Calculated properties

Compound, Symmetry, System, experiment, Functional, Remark, Result
LaHfNi4Al2, "P-6m2, no. 187", -, -, r2SCAN meta-GGA, -, calculated E_gap 0.0 eV
CuSc2SeS3, R-3m, -, -, r2SCAN meta-GGA, -, "plasma frequency ωp 2.64 eV; vF,rms 3.61 ×10⁵ m/s; interconnect figure of merit ρλ 27.0 ×10⁻¹⁶ Ω m²; minimum plasma energy ħω_p 2.54 eV; ħω_p (max) 2.69 eV; ρλ product along the best axis 26.1 ×10⁻¹⁶ Ω m²"
RbCaCoH6, "F-43m, no. 216", -, -, r2SCAN meta-GGA, -, distance to the convex hull 51 meV per atom; cohesive energy per atom 2.76 eV per atom; density 2.97 g cm⁻³
YScBiTe, R3m, -, -, r²SCAN+rVV10, -, energy width ΔE of the hyperbolic window 0.02 eV; average interband contribution to Im(ε) in the 800–2500 nm range 13
FrS2AtO8, C2/m, -, -, r2SCAN meta-GGA, -, distance to the convex hull 0.0 meV per atom; density 4.38 g cm⁻³; DFT+SOC formation energy -1.356 eV per atom
Cs2PdIrO6, "P-3m1, no. 164", -, -, r2SCAN meta-GGA, -, enthalpy of formation -1.0 eV per atom
IrAl3, P63/mmc, "Mo substituting for Ir, 12.5% Mo", -, r2SCAN meta-GGA, -, N(E) within ~0.4 eV of EF 0.151 states/eV per atom
film of Co3Ti on SiO2, -, -, -, r²SCAN with HSE06 band edges, a learned potential made the glass; doubtful, Schottky barrier to the valence band 5.136 eV
YbGe(PO4)2, C2/c, -, -, HSE06 hybrid DFT, -, calculated Eg^dir 1.83 eV; calculated Eg (with SOC) 1.21 eV; calculated minimum direct band gap with spin-orbit coupling 1.21 eV
4H-AlN, -, "Al-site Ti, Wyckoff position 2a (0, 0, 0)", -, r²SCAN with HSE06 band edges, -, number of unpaired electrons per defect of charge +1 0.00; number of unpaired electrons per defect of charge 0 1; number of unpaired electrons per defect of charge -1 2
amorphous 60.2Ta2O5–25Al2O3–14.8ZrO2 (mol%), -, -, -, r²SCAN+rVV10, a learned potential made the glass, Cahill-Pohl lower limit to the thermal conductivity at room temperature 0.82 W/m·K; Cahill-Pohl minimum thermal conductivity at high temperature 0.89 W/m·K; P-wave velocity VP 4.32 km/s; shear wave speed 2.42 km/s
tetragonal MgH2 (110) covered by rhombohedral CuInO2 (01-12), -, -, -, r²SCAN+rVV10 with HSE06 band edges, -, barrier height for holes going from the film to the substrate 1.30 eV; barrier height for electrons going from the substrate to the film -1.89 eV
Cs2SnAs2S6, "P-3m1, no. 164", -, -, r²SCAN+rVV10, -, ΔE(VB1–VB2) 0.28 eV
SrCu2SiS4, "P-42c, no. 112", external pressure of 1.5 GPa, "SrCu2SiS4 (P31) at ambient pressure: smallest direct gap = 3.4 eV (powder, diffuse reflectance)", HSE06 hybrid DFT, -, calculated minimum direct band gap 2.057 eV
La4Ru4Si3Ge, "I4mm, no. 107", -, -, DFT (PBEsol), -, lowest zone-center optical phonon frequency (negative if imaginary) 85.42 cm-1
VRu8, I4/mmm, -, -, DFT (PBEsol), -, C33 482.2 GPa; C44 220.2 GPa; ν_VRH 0.279; polycrystalline longitudinal sound velocity 6.792 km/s; polycrystalline transverse sound velocity 3.764 km/s; Debye temperature from elastic constants 526.1 K
LiZn3GaS5, "P1, no. 1", -, -, r²SCAN+rVV10, -, largest longitudinal-mode acousto-optic figure of merit 1.44 10⁻¹⁵ s³/kg; max. Brillouin FOM (n⁷p²/ρv) 94.5 10⁻⁹ m² s/kg; mean refractive index change per unit pressure 2.88 10⁻³ per GPa; maximum stress-optic coefficient 12.8 per TPa
SrLaAg2Ga2, "P-3m1, no. 164", uniaxial [11-20] strain of +2.4%, -, r²SCAN+D3(BJ)-ATM, -, mean atomic volume 25 Å³ per atom
Cs3Er3US8, "R-3m, no. 166", -, -, r²SCAN+rVV10, -, enthalpy of formation -2.1 eV per atom
Sc12Ni6Bi, "Im-3, no. 204", -, -, r2SCAN meta-GGA, -, magnetic moment 0.0 μB per atom
Mg2Sn2Se3Te, "Cm, no. 8", under biaxial strain of -1% in the (100) plane, -, PET-OMat-S (machine-learned potential), -, mean atomic volume 26 Å³ per atom
Cs5CBr4, P-1, -, -, HSE06 hybrid DFT, -, calculated Eg^dir 3.57 eV
MgZr2Al, P4/mmm, -, -, r2SCAN meta-GGA, -, PDOS(EF) of zirconium 4d orbitals per eV per atom of Zr 0.96; PDOS(EF) of aluminum 3p orbitals per eV per atom of Al 0.24
C24H22N8O8Zn, P-1, -, -, r2SCAN meta-GGA, -, r2SCAN gap without SOC 2.53 eV